| compound | symmetry | case | method | bulk modulus [GPa] | observed |
|---|---|---|---|---|---|
| Sn3GeS4 | Pm | - | r²SCAN+rVV10 | 32 | - |
| K<sub>2</sub>Sr(CO<sub>3</sub>)<sub>2</sub> | R-3m | - | r²SCAN+rVV10 | 53 | - |
| Mg<sub>3</sub>Co<sub>3</sub>Si<sub>8</sub> | F-43m | - | r2SCAN | 125 | - |
| magnetite (iron(II,III) oxide) | Fd-3m | - | AM05 | 178 | bulk modulus 181 GPa (cubic inverse spinel, 300 K, X-ray diffraction in diamond anvil cell) |
| NdSc7Hf8N16 | R-3m | - | r2SCAN | 236 | - |
| LuScTe2 | P-3m1 | - | r2SCAN | 66 | - |
| Hf<sub>2</sub>CrPd | P4/mmm | - | r2SCAN | 132 | - |
| goosecreekite (CaAl<sub>2</sub>Si<sub>6</sub>O<sub>16</sub>·5H<sub>2</sub>O) | - | - | r2SCAN | 53 | - |
| LaAg<sub>12</sub> | I4/mmm | - | r2SCAN | 91 | - |
| WCoP<sub>2</sub> | P6<sub>3</sub>/mmc | - | r2SCAN | 229 | - |
| Bi<sub>2</sub>FeGaO<sub>6</sub> | P1 | - | r²SCAN+U | 82 | - |
| Ti<sub>2</sub>Nb<sub>3</sub>Si<sub>4</sub> | P2<sub>1</sub>/c | - | r2SCAN | 175 | - |
| Ba<sub>2</sub>VInAl<sub>2</sub>S<sub>8</sub> | P-42m | on the lattice of Sr2VInAl2S8 | PET-OMat-S (machine-learned potential) | 43 | - |
| U4Os7B6 | Im-3m | - | r2SCAN | 256 | - |
| InSnMoO<sub>6</sub> | P4<sub>2</sub>nm | - | r²SCAN+U | 212 | - |
| ordered Ga<sub>0.25</sub>Al<sub>0.75</sub>P | P-43m | - | r²SCAN+rVV10 | 91 | - |
| ordered In<sub>0.25</sub>Ga<sub>0.5</sub>Al<sub>0.25</sub>Sb | P-42m | - | r²SCAN+rVV10 | 53 | - |
| ZrW<sub>2</sub>C<sub>2</sub> | Immm | - | PET-MAD-S 1.6 (machine-learned potential) | 235 | - |
| Sr3Fe2O5Cl2 | I4/mmm | - | r²SCAN+U | 75 | - |
| La4RuSi | C2/c | - | r2SCAN | 36 | - |
| TiIr<sub>2</sub>In | P4/mmm | - | PBEsol | 229 | - |
| rock-salt lithium hydride | - | - | vdW-DF-cx | 34 | bulk modulus 34.8 GPa (polycrystal, 298 K, isothermal, 7Li isotope, Born-Mayer fit, static compression) |
| TiCuAl4 | P3m1 | - | PBEsol | 97 | - |
| TlNpO<sub>4</sub> | P2<sub>1</sub>/c | - | r2SCAN | 43 | - |
| Ir<sub>2</sub>Ga<sub>3</sub> | P-3m1 | - | PET-OMat-S (machine-learned potential) | 159 | - |
| Rb2CdSnTe4 | I-42m | - | r²SCAN+rVV10 | 20 | - |
| ordered Ba<sub>0.5</sub>Sr<sub>0.5</sub>AgAs | P-3m1 | - | r2SCAN | 53 | - |
| ordered In<sub>0.5</sub>Ga<sub>0.5</sub>As<sub>0.75</sub>Sb<sub>0.25</sub> | Cm | - | SevenNet-l3i5 (machine-learned potential) | 46 | - |
| corundum-type vanadium sesquioxide | R-3c | - | LDA | 258 | bulk modulus 171 GPa (karelianite, isothermal, pressure derivative assumed 4, high-pressure XRD) |
| ScHfIr | Pnma | - | r2SCAN | 128 | - |
| NbNi<sub>5</sub>Cu<sub>2</sub> | I4/mmm | - | r2SCAN | 208 | - |
| LaGaTeO<sub>6</sub> | P312 | - | r2SCAN | 146 | - |